First-principles data

hexagonal Mn₂Ge₃O₈ (#194); r²SCAN+U+rVV10; mass per unit volume 5.40 g/cm^3; energy relative to competing phases 82 meV per atom
trigonal Pb₂BeF₆ (lead beryllium fluoride) (#164); hybrid DFT (HSE06); magnetic moment per atom 0.0 μ_B/atom
hexagonal Au₂TlBi intermetallic (#187); PBEsol with the coupling to phonons; electronic specific heat coefficient γ 5.75 mJ/(mol K²)
hexagonal YbPdZn intermetallic (#189); DFT (r2SCAN); E_f -0.7 eV atom⁻¹
triclinic YInZn₂Si₂N₆ (#1); GW (G₀W₀@PBEsol); computed E_gap 3.0 eV
orthorhombic La₃PtSi₆ (lanthanum platinum silicide) (#63); DFT (r2SCAN); cell volume per atom 21 Å3/atom
hexagonal TiCrGeC (#186), double counting: fixed, kelvin: 600; PBEsol+DMFT at 600 K with a fixed double counting, paramagnetic; charge gap of the paramagnetic DMFT solution 0.0 eV; correlation-induced mass enhancement calculated with DMFT 1.3; Sommerfeld constant per formula unit calculated within DMFT 5.6 mJ/(mol K²); largest long-lived local moment of the paramagnet along a single axis from dynamical mean-field theory 0.4 μB; highest DMFT-calculated instantaneous local moment along the quantization axis 2.00 μB
tetragonal RuO₂ (ruthenium oxide) (#136), (001) plane strained biaxially by -1.5%; DFT (r2SCAN); cell volume per atom 10 Å3/atom; vs measured: unstrained RuO2 (P42/mnm): volume = 10.46 Å³/atom (diffraction)
rock-salt SrS (#225), (001) plane strained biaxially by +2.4%; PET-MAD-S 1.6 (machine-learned potential); E(ε) − E(0) 12.05 meV per atom; mean biaxial stress (tension positive) 2.739 GPa
InGa2AlAs4 (P-42m); HSE06@PBE; computed lowest direct band-gap energy E_dir 1.186 eV
2H-TaTe₂, spin polarisation off; r²SCAN+rVV10; E_f -0.4 eV atom⁻¹
trigonal AgCuAl₃ intermetallic (#156); DFT (r2SCAN); density of states N(E) averaged over approximately E_F ± 0.4 eV 0.259 states/eV per atom